Within r2SCAN, Na3GeTaSi3O12 (Cc) is found to have a κ_lat along the a axis at room temperature from the phonon Boltzmann equation in r2SCAN of 1.42 W m-1 K-1, a κph(300 K) parallel to b from the Peierls–Boltzmann equation at the r²SCAN level of 1.24 W m-1 K-1, a lattice contribution to the c-axis thermal conductivity at room temperature from Boltzmann transport theory at the r2SCAN level of 1.23 W m-1 K-1, a phonon mean free path at 50% cumulative lattice thermal conductivity at room temperature (BTE, r2SCAN) of 5.2 nm, a κL (avg., isotopically pure, 300 K, r2SCAN-BTE) of 1.27 W m-1 K-1 and a proportion of heat-carrying phonon scattering due to four-phonon interactions in an r2SCAN BTE calculation at room temperature of 21.0 %. When PdS2 (Pbca) is measured, the formation enthalpy is -81 kJ/mol (298 K, thermochemical tables). orthorhombic palladium disulfide was studied in HSE06, where its formation energy equals -0.40 eV per atom. Within r²SCAN+U, Mn2CuCaBa2F14 (C2/c, #15) (at 300 K) is found to have a median MFP of heat-carrying phonons of 15 nm, a median group velocity vg of the heat carriers of 2.2 km/s and a median lifetime of heat-carrying phonons of 6.2 ps. A Cu-site vacancy in TiMgCu2S4 (I-42m, #121) was studied in r²SCAN with HSE06 band edges, where its (0/-) CTL above the VBM equals 0.16 eV and its (0/-) CTL below the CBM equals 1.79 eV. Within r²SCAN+rVV10, SnP2O6F2 (P-3, #147) (at 300 K) is found to have a median MFP of heat-carrying phonons of 36 nm, a median group velocity vg of the heat carriers of 3.0 km/s and a median lifetime of heat-carrying phonons of 10 ps. cubic silicon pyrophosphate (Pa-3, #205) was studied in RPBE (remark: the highest polar mode's), where its frequency of the q = 0 transverse optical mode equals 1141 1/cm. Within r2SCAN, ordered Mg0.2Zn0.8Pt (P4/mmm, #123) is found to have a Fermi-level density of states of 0.20 per eV per atom. Within r²SCAN with HSE06 band edges, O-site S in B1 calcia (in the growth that favours it most) is found to have a defect formation energy at mid-gap of 2.07 eV. Within r2SCAN, Cr8Mn3ZnS16 (R3m, #160) is found to have a mean Bader atomic volume of zinc of 13.7 Å^3, a mean Bader atomic volume of manganese of 13.9 Å^3, a mean Bader atomic volume of chromium of 9.7 Å^3 and a mean Bader atomic volume of sulfur of 23.7 Å^3. Within r2SCAN, Zn3Ba2Sb2O2 (I4/mmm, #139) is found to have a reflectivity for light of wavelength 450 nm of 40 %, a reflectivity for light of wavelength 550 nm of 36 %, a reflectivity for light of wavelength 633 nm of 33 % and a reflectivity for light of wavelength 650 nm of 33 %. Within r2SCAN, ZnNi9La2 (Cmmm, #65) is found to have a La 5d PDOS at EF (states/eV/La atom) of 0.33, a La 4f PDOS at EF (states/eV/La atom) of 0.046, a Ni 3d PDOS at EF (states/eV/Ni atom) of 0.72 and a Zn 3d PDOS at EF (states/eV/Zn atom) of 0.018. CoPdZn2 (P4/mmm) was studied in r2SCAN, where its net magnetization equals 0.34 T and its DOS spin polarization at EF equals 16 %. Bi4Sr12PN3 (Im-3m, #229) was studied in r²SCAN+SOC, where its spin-orbit-induced spin splitting in the valence band equals 0.00 meV, its valence-band spin-splitting coefficient α equals 0.00 eV Å, its conduction band spin-splitting energy equals 0.00 meV and its coefficient α of the linear-in-k spin splitting in the conduction band equals 0.00 eV Å. Pd5Si (R32, #155) was studied in r²SCAN+SOC, where its mean atomic volume equals 14.4 A^3/atom. Within r²SCAN+rVV10, amorphous 42.9Al2O3·37.1ZrO2·20MgO (remark: a learned potential made the glass) is found to have a high-frequency relative permittivity (ε∞) of 3.32 and a static dielectric constant (electronic + ionic) of 13.2. Within HSE06, AlScSe3 (Pnma, #62) is found to have a calculated min. direct gap of 2.64 eV and a calculated SOC-corrected band gap of 2.56 eV. CrK2RbF8 (P2/m, #10) was studied in r²SCAN+U, where its mean atomic volume equals 16.3 A^3/atom. Sr3Al3Ge2TaO14 (P321, #150) (on the lattice of Sr3Ga3Ge2TaO14) was studied in SCAN, where its calculated smallest valence-to-conduction band gap at the same k-point equals 4.569 eV. Al3CuLa2 (P3m1, #156) was studied in PBEsol (remark: doubtful), where its Drude plasma frequency for light polarized along c equals 2.357 eV. The (10-1) surface of Li2Ti3O7 (P21/m) was studied in r²SCAN+rVV10, where its E_surf equals 0.96 J/m². Within r2SCAN, MoTi2Zr2C4 (Cm, #8) is found to have a D(E) averaged from about 0.2 eV below to about 0.2 eV above EF of 0.428 states/eV per atom. Within r²SCAN+U+rVV10, V3SeBr7 (Cm) is found to have a formation energy of -0.98 eV per atom. InSb3SeSTe4 (Pm, #6) was studied in HSE06+D3, where its crystal density equals 6.065 g/cc, its avg. NN distance rNN equals 2.817 Å, its lattice parameter a equals 7.162 Å, its unit-cell parameter b equals 4.150 Å, its c equals 10.43 Å and its angle β between the conventional lattice vectors a and c equals 103.3 degrees. Rh3VTi4 (P4/mmm, #123) was studied in r2SCAN, where its formation energy equals -0.65 eV per atom.